How well do first-principles methods describe fluorite-type TiH2?

Density: expt.: 3.752 g/cm³ (fcc) | calculated: r2SCAN 3.877 g/cm³; PBEsol 3.954 g/cm³; PBE 3.831 g/cm³
Band gap: expt.: 0 eV (metallic, no gap) | calculated: rev-vdW-DF2 0.00 eV; LAK 0.00 eV; optB88-vdW 0.00 eV; LDA 0.00 eV; rSCAN 0.00 eV; LDA (VWN) 0.00 eV; r2SCAN+rVV10 0.00 eV; RPBE 0.00 eV; PBEsol 0.00 eV; PBE 0.00 eV; HSE06 0.00 eV; revPBE 0.00 eV; r2SCAN 0.00 eV; MS2 0.00 eV
Formation energy: expt.: -144.4 kJ/mol, or -0.4987 eV/atom (formation enthalpy, powder, experimental value quoted from a compilation); -130.3 kJ/mol, or -0.4502 eV/atom (formation enthalpy, reaction calorimetry with H2 gas at 323 K); -144 kJ/mol, or -0.497 eV/atom (formation enthalpy, cubic, 298 K); -140 kJ/mol, or -0.483 eV per atom (formation enthalpy) | calculated: PET-OMat-S (machine-learned potential) -0.507 eV/atom; r2SCAN -0.541 eV/atom; BEEF-vdW -0.389 eV/atom; MACE-MPA-0 (a learned potential that was trained on PBE), at its own relaxed structure and not DFT's -0.486 eV/atom; PBEsol -0.593 eV/atom; HSE06+D3 -0.588 eV/atom; OFR2 -0.548 eV/atom; PBE -0.492 eV/atom; LDA -0.696 eV/atom; RPBE -0.393 eV/atom; HSE06 -0.527 eV/atom; revPBE -0.404 eV/atom; PET-OMATPES (a learned potential that was trained on r2SCAN), at its own relaxed structure and not DFT's -0.54 eV/atom; SevenNet-0 (machine-learned potential) -0.526 eV/atom
Volume: expt.: 7.25 Å³/atom (diffraction); 7.42 Å³/atom (diffraction) | calculated: PBEsol 6.983 Å³/atom; PW91 7.184 Å³/atom; vdW-DF3-opt2 7.09 Å³/atom; HSE06 7 Å³/atom; B3LYP 7.21 Å³/atom; TPSS 7.122 Å³/atom; PBE 7.208 Å³/atom; PET-OMat-S (machine-learned potential) 7.236 Å³/atom; PBE0 6.99 Å³/atom; MACE-MPA-0 (machine-learned potential) 7.091 Å³/atom; revPBE 7.31 Å³/atom; SevenNet-l3i5 (machine-learned potential) 7.22 Å³/atom; LDA 6.824 Å³/atom; vdW-DF-cx 7.04 Å³/atom
Lattice constant a: expt.: 4.44 Å (fcc, made by self-propagating combustion synthesis, X-ray diffraction); 4.453 Å (powder, 295 K, X-ray diffraction); 4.458 Å (fcc, X-ray diffraction); 4.461 Å (fcc, made under electron beam, 1 Mrad/s, X-ray diffraction) | calculated: PBE 4.422 Å; revPBE+D3 4.312 Å; r2SCAN 4.409 Å; PBE0 4.378 Å; PBEsol 4.376 Å; revTPSS 4.405 Å; r2SCAN+D3 4.376 Å; LDA 4.341 Å; HSE06 4.38 Å; HSE06+D3 4.306 Å; r2SCAN+rVV10 4.396 Å; B3LYP 4.424 Å; SCAN 4.391 Å; RPBE 4.454 Å
Resistivity at 300 K: expt.: 71 μΩ cm (polycrystal, 298 K, AC impedance at 10 Hz) | calculated: PBEsol 67.86 μΩ cm